Simulation summary

We ran r²SCAN on ZnO2 in Pa-3 and found that its mean atomic volume Vat (T = 300 K) is 9.76 Å^3/atom, its crystal density (300 K) is 5.52 g cm⁻³, its bulk modulus K0 in the static approximation is 164 GPa, its bulk modulus K at T = 0 K is 159 GPa, its bulk modulus K at T = 300 K is 156 GPa and its Cp(300 K) is 58.5 J/(mol K). Measurements on it find a density of 5.5 g/cm³. Measurements on ZnO2 (Pa-3) find a bulk modulus of 174 GPa (nanostructure, compression to 36 GPa at room temperature).
When tetragonal Ru2TaSi in I4/mmm is calculated with r²SCAN, the E above hull is 42 meV/atom, the E_coh is 6.86 eV/atom, the total DOS at the Fermi energy is 0.37 per eV per atom, the unenhanced Sommerfeld coefficient γ is 3.52 mJ/(mol K²), the ρ is 12.03 g cm⁻³ and the formation energy E_f calculated with spin–orbit coupling (SOC) is -0.561 eV/atom.
We ran r²SCAN on hexagonal Co6AuP4 in P-6m2 and found that its E above hull is 83 meV/atom, its E_coh is 4.47 eV/atom, its total DOS at the Fermi energy is 0.27 per eV per atom, its unenhanced Sommerfeld coefficient γ is 7.0 mJ/(mol K²), its ρ is 9.07 g cm⁻³ and its formation energy E_f calculated with spin–orbit coupling (SOC) is -0.351 eV/atom.
When orthorhombic Y2Co5B4 in Fmmm is calculated with r²SCAN, the E above hull is 24 meV/atom, the E_coh is 5.60 eV/atom, the total DOS at the Fermi energy is 0.29 per eV per atom, the unenhanced Sommerfeld coefficient γ is 7.5 mJ/(mol K²) and the ρ is 6.96 g cm⁻³.
When tetragonal WPtRu in P4/nmm is calculated with PBEsol+DMFT, the Sommerfeld parameter γ is 4.491 mJ/(mol K²).
When orthorhombic terbium scandate (TbScO3) in Pnma is calculated with r²SCAN, the phonon contribution to the entropy (T = 50 K) is 7.5 J/(mol K), the phonon contribution to the entropy (T = 100 K) is 25.5 J/(mol K), the phonon contribution to the entropy (T = 200 K) is 66.0 J/(mol K), the phonon contribution to the entropy (T = 298 K) is 101.5 J/(mol K), the phonon contribution to the entropy (T = 600 K) is 178.0 J/(mol K) and the phonon contribution to the entropy (T = 1000 K) is 239.5 J/(mol K).
We ran PBEsol+DMFT on rhombohedral NbMoRuCo3 in R3m and found that its Sommerfeld parameter γ is 34.812 mJ/(mol K²).
We ran r²SCAN+rVV10 on triclinic Ag5UCl12 in P-1 and found that its E above hull is 21 meV/atom, its E_coh is 3.17 eV/atom, its total DOS at the Fermi energy is 0.25 per eV per atom, its unenhanced Sommerfeld coefficient γ is 10.6 mJ/(mol K²) and its ρ is 4.47 g cm⁻³.
We ran r²SCAN on orthorhombic LaSn in Cmcm and found that its E above hull is 0.0 meV/atom, its E_coh is 4.52 eV/atom, its total DOS at the Fermi energy is 0.72 per eV per atom, its unenhanced Sommerfeld coefficient γ is 3.42 mJ/(mol K²), its ρ is 6.63 g cm⁻³ and its formation energy E_f calculated with spin–orbit coupling (SOC) is -0.923 eV/atom.
We ran r²SCAN on Nb5Cu4Ge4 in I4/m and found that its E above hull is 0.0 meV/atom, its E_coh is 5.25 eV/atom, its total DOS at the Fermi energy is 0.29 per eV per atom, its unenhanced Sommerfeld coefficient γ is 8.7 mJ/(mol K²) and its ρ is 8.60 g cm⁻³.
We ran PBEsol+DMFT on monoclinic PdV2Se6 in C2/m and found that its Sommerfeld parameter γ is 27.567 mJ/(mol K²).
We ran PBEsol+DMFT on orthorhombic ordered NiS0.5Se0.5 in Cmmm and found that its Sommerfeld parameter γ is 8.036 mJ/(mol K²).
We ran r²SCAN on orthorhombic VFe3Pt4 in Pmma and found that its E above hull is 27 meV/atom, its E_coh is 5.60 eV/atom, its total DOS at the Fermi energy is 0.59 per eV per atom, its unenhanced Sommerfeld coefficient γ is 11.12 mJ/(mol K²), its ρ is 14.8 g cm⁻³ and its formation energy E_f calculated with spin–orbit coupling (SOC) is -0.411 eV/atom.
We ran r²SCAN on monoclinic Y2Rh in C2/m and found that its E above hull is 34 meV/atom, its E_coh is 5.19 eV/atom, its total DOS at the Fermi energy is 0.86 per eV per atom, its unenhanced Sommerfeld coefficient γ is 6.06 mJ/(mol K²) and its ρ is 6.08 g cm⁻³.
We ran r²SCAN+rVV10 on tetragonal LaIrIn2Bi in P4/mmm and found that its E above hull is 134 meV/atom, its E_coh is 4.48 eV/atom, its total DOS at the Fermi energy is 0.62 per eV per atom, its unenhanced Sommerfeld coefficient γ is 7.25 mJ/(mol K²), its ρ is 8.92 g cm⁻³ and its formation energy E_f calculated with spin–orbit coupling (SOC) is -0.547 eV/atom.
We ran r²SCAN on tetragonal ZrNb2Al in P4/mmm and found that its E above hull is 95 meV/atom, its E_coh is 5.73 eV/atom, its total DOS at the Fermi energy is 0.97 per eV per atom, its unenhanced Sommerfeld coefficient γ is 9.16 mJ/(mol K²) and its ρ is 6.78 g cm⁻³.
We ran r²SCAN on tetragonal Ca2AgAu4Zn3 in P-4m2 and found that its E above hull is 52 meV/atom, its E_coh is 2.99 eV/atom, its total DOS at the Fermi energy is 0.34 per eV per atom, its unenhanced Sommerfeld coefficient γ is 8.1 mJ/(mol K²), its ρ is 9.61 g cm⁻³ and its formation energy E_f calculated with spin–orbit coupling (SOC) is -0.485 eV/atom.
When monoclinic SrScO(AsO4) in C2/c is calculated with r²SCAN, the phonon contribution to the entropy (T = 50 K) is 12.8 J/(mol K), the phonon contribution to the entropy (T = 100 K) is 44.0 J/(mol K), the phonon contribution to the entropy (T = 200 K) is 110.4 J/(mol K), the phonon contribution to the entropy (T = 298 K) is 164.8 J/(mol K), the phonon contribution to the entropy (T = 600 K) is 283.2 J/(mol K) and the phonon contribution to the entropy (T = 1000 K) is 379.2 J/(mol K).
When monoclinic Pt2CuAu8 in C2/m is calculated with r²SCAN, the E above hull is 48 meV/atom, the E_coh is 3.87 eV/atom, the total DOS at the Fermi energy is 0.32 per eV per atom, the unenhanced Sommerfeld coefficient γ is 8.1 mJ/(mol K²), the ρ is 18.5 g cm⁻³ and the formation energy E_f calculated with spin–orbit coupling (SOC) is 0.000 eV/atom.
When tetragonal LuInP2O8 in I-4m2 is calculated with GGA-PBEsol, the mean electronic dielectric constant ε∞ is 3.465, the αV/3 (300 K) is 5.446 ppm/°C, the linear thermal expansivity normal to the c-axis at 300 K is 5.738 ppm/°C, the linear thermal expansivity along c at 300 K is 4.862 ppm/°C, the heat-capacity-weighted average of the mode Grüneisen parameters at 300 K is 0.954 and the Cp at 300 K is 203.6 J/(mol K).
We ran r²SCAN on monoclinic CeRuSn in C2/m and found that its E above hull is 0.0 meV/atom, its E_coh is 5.21 eV/atom, its total DOS at the Fermi energy is 0.60 per eV per atom, its unenhanced Sommerfeld coefficient γ is 4.26 mJ/(mol K²), its ρ is 8.71 g cm⁻³ and its formation energy E_f calculated with spin–orbit coupling (SOC) is -0.703 eV/atom.
We ran PBEsol+DMFT on monoclinic Ti2ZrSiGe5 in C2 and found that its Sommerfeld parameter γ is 10.413 mJ/(mol K²).
When CaNi2Ge in Pmmn is calculated with r²SCAN, the E above hull is 8 meV/atom, the E_coh is 4.26 eV/atom, the total DOS at the Fermi energy is 0.43 per eV per atom, the unenhanced Sommerfeld coefficient γ is 4.08 mJ/(mol K²) and the ρ is 5.47 g cm⁻³.
When trigonal TlAgIrBr6 in P312 is calculated with r²SCAN+rVV10, the E above hull is 75 meV/atom, the E_coh is 2.88 eV/atom, the total DOS at the Fermi energy is 0.82 per eV per atom, the unenhanced Sommerfeld coefficient γ is 17.28 mJ/(mol K²), the ρ is 6.02 g cm⁻³ and the formation energy E_f calculated with spin–orbit coupling (SOC) is -0.428 eV/atom.
When the (100) surface of TaCo3 in I4/mmm (7.2 Å film) is calculated with PBEsol+DMFT, the Sommerfeld parameter γ is 39.500 mJ/(mol K²).
We ran r²SCAN on orthorhombic LaPd4Au in Cmmm and found that its E above hull is 0.0 meV/atom, its E_coh is 4.60 eV/atom, its total DOS at the Fermi energy is 0.47 per eV per atom, its unenhanced Sommerfeld coefficient γ is 6.60 mJ/(mol K²), its ρ is 11.13 g cm⁻³ and its formation energy E_f calculated with spin–orbit coupling (SOC) is -0.649 eV/atom.
We ran PBEsol+DMFT on orthorhombic Mg3HfTi2Ag6 in Cmmm (keeping the Mg3HfTi2Pd6 lattice) and found that its Sommerfeld parameter γ is 45.67 mJ/(mol K²).
When rhombohedral Sn4Bi3 in R-3m is calculated with r²SCAN+rVV10, the E above hull is 79 meV/atom, the E_coh is 2.99 eV/atom, the total DOS at the Fermi energy is 0.42 per eV per atom, the unenhanced Sommerfeld coefficient γ is 7.00 mJ/(mol K²), the ρ is 8.51 g cm⁻³ and the formation energy E_f calculated with spin–orbit coupling (SOC) is 0.093 eV/atom.
We ran r²SCAN on orthorhombic Pd2Pt7GaSb2 in Cmmm and found that its E above hull is 79 meV/atom, its E_coh is 4.95 eV/atom, its total DOS at the Fermi energy is 0.71 per eV per atom, its unenhanced Sommerfeld coefficient γ is 20.0 mJ/(mol K²), its ρ is 15.9 g cm⁻³ and its formation energy E_f calculated with spin–orbit coupling (SOC) is -0.266 eV/atom.
We ran r²SCAN on cubic Co21Sn2B6 in Fm-3m and found that its Cv(50 K) is 99 J/(mol K), its Cv(100 K) is 316 J/(mol K), its Cv(200 K) is 536 J/(mol K), its Cv(298 K) is 621 J/(mol K), its Cv(600 K) is 693 J/(mol K) and its Cv(1000 K) is 713 J/(mol K).
We ran r²SCAN on tetragonal YMg2Si2 in I4/mmm and found that its E above hull is 93 meV/atom, its E_coh is 3.77 eV/atom, its total DOS at the Fermi energy is 0.39 per eV per atom, its unenhanced Sommerfeld coefficient γ is 4.55 mJ/(mol K²) and its ρ is 3.20 g cm⁻³.
We ran PBEsol+DMFT on Co2NiCu3 in P3m1 and found that its Sommerfeld parameter γ is 92.34 mJ/(mol K²).